DFT results

## amorphous hafnium aluminum yttrium tantalum oxide (Hf0.33Al0.3Y0.24Ta0.13O1.795)
r2SCAN+rVV10 results
remark: a learned potential made the glass; this method failed its lab check; its conductivities tend to be low
harmonic Allen-Feldman heat conductivity at 300 K: 0.843 W m-1 K-1
thermal diffusivity α at 300 K: 0.344 mm²/s

## La2Pt3AgSn4 [P-4m2, tetragonal]
r2SCAN meta-GGA results
mean Bader atomic volume of lanthanum: 23.4 Å³
mean Bader atomic volume of platinum: 26.4 Å³
mean Bader atomic volume of silver: 20.8 Å³
mean Bader atomic volume of tin: 20.9 Å³

## AlTaO4 [I41md]
r2SCAN meta-GGA results
shear modulus: 129 GPa
elastic modulus (E): 328 GPa
Poisson ratio (ν): 0.27
density ρ: 7.30 g/cm3
bulk modulus: 236 GPa
universal anisotropy factor AU: 0.84
measured: AlTaO4 (alumotantite, Pbcn): density = 7.47 g/cm³

## Ti5Si2Bi2 [Cmce, orthorhombic]
r2SCAN meta-GGA results
average interband ε₂ between 800 and 2500 nm: 40

## Cu2Al3 [R-3m, rhombohedral]
r2SCAN meta-GGA results
N(EF): 0.30 per eV per atom

## CuInS2 [Fdd2], I-42d order
AK13 results
calculated band gap: 0.90 eV
measured: CuInS2 (I-42d): band gap = 1.56 eV (powder, optical transmission)

## Ba3SiO (0 1 1) [Imma, orthorhombic], half a layer of Ba termination above Si, from the bulk band edges
HSE06 hybrid DFT results
valence band maximum below the vacuum level: 2.67 eV

## orthorhombic NdRhO3(100) grown on polar orthorhombic ZrO2(100)
r2SCAN+rVV10 results
ideal work of separation (W_sep): 2.45 J/m2
shortest interatomic distance across the interface: 2.03 Å
interfacial dipole shift: -0.506 eV

## La2Mg2Zn15 [R-3m, rhombohedral]
r2SCAN meta-GGA results
shear modulus: 54.7 GPa
elastic modulus (E): 133 GPa
Poisson ratio (ν): 0.22
density ρ: 6.77 g/cm3
bulk modulus: 79.5 GPa
universal anisotropy factor AU: 0.04

## Ba2MgFe2B2P4O18 [P-1, triclinic]
r2SCAN+U shifted to the HSE06 gap results
photon energy at which the direct absorption coefficient reaches 1 μm⁻¹: 5.83 eV
calculated absorption onset energy minus bandgap: 1.50 eV
photon energy at which the direct absorption coefficient reaches 10 μm⁻¹: 7.25 eV
direct-transition absorption coefficient α(589 nm): 0.00 per μm
ideal PCE at 0.5 μm absorber thickness (direct transitions only): 0.0 %

## Pd8In2Te [P4/mmm, tetragonal]
r2SCAN meta-GGA results
DOS at EF with SOC: 0.27 per eV per atom

## Hf2Zr2Al3 [P6/mmm, hexagonal]
r2SCAN meta-GGA results
shear modulus: 96.1 GPa
elastic modulus (E): 227 GPa
Poisson ratio (ν): 0.18
density ρ: 7.61 g/cm3
bulk modulus: 119 GPa
universal anisotropy factor AU: 0.06

## Co6NiPt [P4/mmm], 1 + 1 superlattice
r2SCAN meta-GGA results
calculated band gap: 0.00 eV

## La2ScSnO [P4/mmm, tetragonal]
r2SCAN meta-GGA results
abs(m_spin) on Sc (SOC): 0.16 μ_B

## Ta5WMo4 [P4/mmm, tetragonal]
r2SCAN meta-GGA results
interband imaginary permittivity ε″ at 0.5 eV: 43
interband imaginary permittivity ε″ at 0.75 eV: 31
interband imaginary permittivity ε″ at 1 eV: 26
interband imaginary permittivity ε″ at 1.25 eV: 27
interband imaginary permittivity ε″ at 1.5 eV: 22
interband imaginary permittivity ε″ at 2 eV: 15

## MgGaInSe2Te2 [C2, monoclinic]
r2SCAN meta-GGA results
E_form: -0.76 eV atom⁻¹

## NaInSe2 [R-3m, rhombohedral], holes
HSE06 with spin–orbit coupling results
600 K Seebeck coefficient when doped to 1e+18 carriers per cubic centimeter: 744 μV K⁻¹
600 K Seebeck coefficient when doped to 1e+19 carriers per cubic centimeter: 546 μV K⁻¹
600 K Seebeck coefficient when doped to 1e+20 carriers per cubic centimeter: 349 μV K⁻¹
600 K Seebeck coefficient when doped to 1e+21 carriers per cubic centimeter: 159 μV K⁻¹

## Na2LiTaSe4 [P-42m, tetragonal]
r2SCAN+rVV10 results
energy above the convex hull: 83 meV/atom
energy of cohesion: 3.97 eV atom⁻¹
density ρ: 2.95 g/cm3
E_form (SOC): -1.086 eV atom⁻¹

## Ca3Lu4O9 [R3, rhombohedral], at a temperature of 600 K
r2SCAN meta-GGA results
cubic anharmonicity of the forces at classical thermal amplitudes as a percentage of the harmonic term: 22
four-phonon share of heat-carrying phonon scattering in per cent: 19
wave-like tunneling share of κL in percent: 34

## amorphous tantalum silicon oxide (Ta0.55Si0.45O2.275)
r2SCAN+rVV10 results
remark: a learned potential made the glass
Born effective charge averaged over O atoms: -2.08 e
Born effective charge averaged over Si atoms: 3.76 e
Born effective charge averaged over Ta atoms: 5.55 e

## Mg3Au2Bi [P4/mmm]
r2SCAN meta-GGA results
remark: metallic, and in good metals electrons carry most of the heat
Pugh's ratio B/G: 5.46
longitudinal wave speed cL: 3.02 km s⁻¹
shear-wave speed cs: 1.16 km s⁻¹
Debye velocity: 1.31 km s⁻¹
Debye temperature TD: 143 K
theoretical minimum κL: 0.40 W m-1 K-1

## marcasite FeTe2, 1.5 GPa
DFT-LDA results
mean atomic volume: 19.5 Å3/atom
measured: FeTe2 (Pnnm) at ambient pressure: volume = 21.44 Å³/atom (diffraction)

## Ru3Al2B2 [Cmmm]
r2SCAN meta-GGA results
Ru 4d contribution to N(EF) in states per eV per Ru atom: 0.64
Al 3p contribution to N(EF) in states per eV per Al atom: 0.082
B 2p contribution to N(EF) in states per eV per B atom: 0.14

## Sc4FeGe8 [Pmm2, orthorhombic]
r2SCAN meta-GGA results
EFG Vzz (Fe): -2.44 ×10²¹ V/m²
(Vxx − Vyy)/Vzz at the Fe site: 0.04

## La8Au2Si [C2/m, monoclinic]
r2SCAN meta-GGA results
shear modulus: 15.7 GPa
elastic modulus (E): 41.2 GPa
Poisson ratio (ν): 0.31
density ρ: 7.47 g/cm3
bulk modulus: 35.4 GPa
universal anisotropy factor AU: 0.52

## Lu2Co2Al [Immm, orthorhombic]
r2SCAN meta-GGA results
net magnetization: 0.00 μB/atom

## C10H8CuN2O6V2 [P-1]
r2SCAN+rVV10 results
elastic constant C24: 2.6 GPa
elastic constant C25: 6.7 GPa
elastic constant C26: -3.5 GPa
elastic constant C34: 2.4 GPa
elastic constant C35: 10.1 GPa
elastic constant C36: 5.3 GPa

## Sc4ZrFe5 [P4/mmm]
r2SCAN meta-GGA results
net magnetization: 0.73 μB/atom

## ilmenite-type ZnMnO3
PBEsol+SOC results
net magnetization: 0.60 μB/atom

## Zr2Nb2CN [P3m1, trigonal], using the Ta2Nb2CN cell parameters
r2SCAN meta-GGA results
lowest zone-center optical phonon frequency (negative if imaginary): 69.35 cm^-1

## K2AgOI [P4/mmm, tetragonal]
HSE06 hybrid DFT results
mean atomic volume: 27.1 Å3/atom

## TlNp2Br8 [P-1, triclinic]
r2SCAN+rVV10 results
DOS at EF with SOC: 0.46 per eV per atom